DFT results

formula & space group & theory & remark & result & expt. \\
\hline
Li3CoFeO5 & P2_1 & r2SCAN+U & - & site magnetic moment (max.) 3.69 Bohr magnetons; magnetization 0.00 T; magnetic energy difference ΔE = E_other − EFM (lowest-energy other order) -224 meV per magnetic atom & - \\
orthorhombic Cr2B & - & r2SCAN & - & site magnetic moment (max.) 1.05 Bohr magnetons; magnetization 0.00 T; absolute value of the spin polarization at EF 0.0 %; magnetic energy difference ΔE = E_other − EFM (lowest-energy other order) -20 meV per magnetic atom & - \\
Fe2Mo3N6 & P6_322 & r2SCAN & - & site magnetic moment (max.) 3.55 Bohr magnetons; magnetization 0.00 T; absolute value of the spin polarization at EF 0.0 %; magnetic energy difference ΔE = E_other − EFM (lowest-energy other order) -225 meV per magnetic atom & - \\
perovskite NaCoF3 & - & PBE & - & site magnetic moment (max.) 2.51 Bohr magnetons; magnetization 0.00 T; magnetic energy difference ΔE = E_other − EFM (lowest-energy other order) -80 meV per magnetic atom & ordered moment = 3.4 μB (for Co, 4.2 K) \\
Mn6Ru2Ag & I4/mmm & r2SCAN & - & site magnetic moment (max.) 3.85 Bohr magnetons; magnetization 0.00 T; absolute value of the spin polarization at EF 0.0 %; magnetic energy difference ΔE = E_other − EFM (lowest-energy other order) -315 meV per magnetic atom & - \\
LiCu2O2 & Pnma & r2SCAN & - & site magnetic moment (max.) 0.61 Bohr magnetons; magnetization 0.00 T; magnetic energy difference ΔE = E_other − EFM (lowest-energy other order) -6 meV per magnetic atom & ordered moment = 0.85 μB (orthorhombic, for Cu, NMR and neutron diffraction) \\
Ni3(AsO4)2 & Cmce & r2SCAN+U & the magnetic order is undecided & site magnetic moment (max.) 1.71 Bohr magnetons; magnetization 0.00 T; magnetic energy difference ΔE = E_other − EFM (lowest-energy other order) -5 meV per magnetic atom & - \\
LiMn2F5 & I-42m & r2SCAN & - & site magnetic moment (max.) 4.21 Bohr magnetons; magnetization 0.00 T; magnetic energy difference ΔE = E_other − EFM (lowest-energy other order) -21 meV per magnetic atom & - \\